{"formula": "YPSe4", "sg": "P-1", "case": "at 0.5 GPa", "xc": "HSE06+D3(BJ)", "computed energy gap [eV]": 1.77}
{"formula": "VFePd4", "sg": "Cmmm", "xc": "GGA-PBEsol", "remark": "doubtful", "bulk modulus [GPa]": 196}
{"formula": "tetragonal GaHg2AgS4", "sg": "I-42m, No. 121", "xc": "r²SCAN", "ε(0)": 17.6}
{"formula": "cubic Rh7Er4Ge6", "sg": "Im-3m, No. 229", "xc": "r²SCAN", "bulk modulus [GPa]": 152}
{"formula": "a-Nb28.57O71.43", "case": "Pb_{Nb}, mean over sites", "xc": "HSE", "remark": "this method failed its lab check; a learned potential made the glass", "effective Hubbard correlation energy U of the defect in the -2 charge state [eV]": -0.81}
{"formula": "monoclinic C8H12Br4CuN6", "sg": "P2_1/c, No. 14", "xc": "r2SCAN+rVV10 shifted to the HSE06 gap", "long-wavelength limit of the optical refractive index n∞": 1.90, "electronic dielectric constant": 3.62, "refractive index at 589 nm": 2.04, "long-wavelength birefringence": 0.204, "double refraction for 589 nm light": 0.243, "direct absorption edge (α = 1 μm⁻¹) [eV]": 2.34}
{"formula": "bcc sulphur hexafluoride", "xc": "PET-MAD-S 1.6+D3(BJ) (machine-learned potential)", "volume [Å³/atom]": 13.2, "observed": "SF6 (C2/m): volume 12.64 Å³/atom (diffraction)"}
{"formula": "CuAu-ordered GaInP2", "case": "O_{P}, in the growth that favours it most", "xc": "r2SCAN with HSE06 band edges", "remark": "further charges may be stable", "defect formation energy at the valence band maximum (q = +1) [eV]": 1.02, "defect formation energy at the valence band maximum (q = 0) [eV]": 2.08, "defect formation energy at the valence band maximum (q = -1) [eV]": 3.07, "defect formation energy at the valence band maximum (q = -2) [eV]": 5.57}